crystal, space group, system, theory, result, experiment
wolframite indium tantalate, P2/c, -1% (010) biaxial strain, r2SCAN meta-GGA, calculated Eg^dir 4.473 eV, -
MgSeO4 (magnesium selenate), I-4, -0.75% (001) biaxial strain, PBE0+SOC, calculated Eg^dir 7.073 eV, -
zinc-blende strontium oxide, -, -, HSE06 hybrid DFT, calculated Eg^dir 4.583 eV, "SrO (Fm-3m): smallest direct gap 5.79 eV (at X, at an unstated temperature, by optical measurements, on a single crystal)"
RbLi3Al4H4, Pm, -, ωB97X, calculated Eg^dir 4.547 eV, -
AlN (aluminum nitride), F-43m, +4.5% shear deformation between [110] and [001], DFT-LDA, calculated Eg^dir 3.982 eV, "AlN (F-43m): smallest direct gap 5.93 eV (film, spectroscopic ellipsometry)"
SnF2, P4/nmm, -, HSE06 hybrid DFT, calculated Eg^dir 4.072 eV, -
ordered CdSnP0.5As1.5, C2, -, HSE06 hybrid DFT, calculated Eg^dir 0.506 eV, -
InGaS3, Cmc21, -, MS-B86bl, calculated Eg^dir 2.353 eV, InGaS3 (P61): band gap 2.73 eV (imaging spectroscopic ellipsometry)
CaWO4, I41/a, -, RS-DDH, calculated Eg^dir 6.715 eV, -
Ag2Cu2TiTe4, I-42m, -1.5% (001) biaxial strain, r2SCAN+rVV10, calculated Eg^dir 1.219 eV, -
Sc5In3N8, Immm, -, HSE06 hybrid DFT, calculated Eg^dir 2.010 eV, -
ordered Hf0.5Zr0.5SiO4, P-42m, at the lattice parameters of HfZrTi2O8, WC, calculated Eg^dir 1.111 eV, -
GeSi2, P-3m1, under an applied pressure of 1.5 GPa, r2SCAN meta-GGA, calculated Eg^dir 1.587 eV, -
double perovskite LiBa2O6I, -, -, DFT (PBEsol), calculated Eg^dir 2.295 eV, -
CsMgTlF4, I4mm, -, DD-r2SCANH+SOC, calculated Eg^dir 7.019 eV, -
cubic zinc peroxide, -, +3% (001) biaxial strain, HSE06 hybrid DFT, calculated Eg^dir 4.433 eV; strain-induced change in total energy 12.12 meV atom⁻¹; avg. in-plane stress (+ = tension) 6.157 GPa, -
Ca2WSeO8, P2/c, uniaxial [100] strain of +1.5%, HSE06 hybrid DFT, calculated Eg^dir 5.828 eV; strain-induced change in total energy 0.764 meV atom⁻¹; σ_uniaxial (tensile > 0) 1.385 GPa, -
Pb2ScBiO6, R-3, uniaxial [0001] strain of -0.75%, HSE06 hybrid DFT, calculated Eg^dir 2.846 eV; strain-induced change in total energy 0.387 meV atom⁻¹; σ_uniaxial (tensile > 0) -1.187 GPa, -
ordered In0.4Al0.6N, R-3m, under an applied pressure of 7.5 GPa, DD-PBE0, calculated Eg^dir 3.823 eV, -
AlB2P2As, Imm2, -0.5% (100) biaxial strain, HSE06 hybrid DFT, calculated Eg^dir 1.081 eV; strain-induced change in total energy 0.774 meV atom⁻¹; avg. in-plane stress (+ = tension) -1.623 GPa, -
Li2Ba2BiSb, Imma, +1% (001) biaxial strain, GW (G₀W₀@r2SCAN), calculated Eg^dir 0.902 eV, -
ordered SnMgS0.5Se1.5, P3m1, -, GW (G₀W₀@HSE06), calculated Eg^dir 2.247 eV, -
3R-gallium selenide, -, -, HSE06+D3, calculated Eg^dir 1.893 eV, band gap 2.0 eV
Bi2Ge2O7, Fd-3m, uniaxial [001] strain of -1.2%, DD-r2SCANH, calculated Eg^dir 4.845 eV, -
PNS, P32, -, DSH, calculated Eg^dir 4.435 eV, -
chalcopyrite cadmium tin arsenide, -, -1.5% (110) biaxial strain, HSE06 hybrid DFT, calculated Eg^dir 0.349 eV, "unstrained CdSnAs2 (chalcopyrite, I-42d): band gap 0.26 eV"
RbRhS2, R-3m, -, r2SCANh, calculated Eg^dir 2.197 eV, -
Ca2BN2Cl, R-3m, -, MS-B86bl, calculated Eg^dir 3.646 eV, "Ca2BN2Cl (Pnma): band gap 3.99 eV (powder, diffuse reflectance)"
Cs2AgAuCl6, I4/mmm, "+2.4% uniaxial strain along [001], other dimensions held", optB88-vdW, calculated Eg^dir 0.685 eV, -
KNaPo, P4/nmm, -, HSE06 hybrid DFT, calculated Eg^dir 1.915 eV; median ħω of optical transitions 4.995 eV, -
MgPb5Se6, R32, -, HSE06 hybrid DFT, calculated Eg^dir 1.749 eV; median ħω of optical transitions 3.916 eV, -
HfSn3S6Se2, P3m1, -1.5% (10-10) biaxial strain, HSE03, calculated Eg^dir 1.438 eV, -